LiAsH2O4 (Pna21, Z = 4, diffraction) was studied experimentally, and its cell volume V equals 361.8 Å³.

As measured, Hg3N2O8 (Pbca, Z = 8, diffraction) is found to have a cell volume V of 1463 Å³.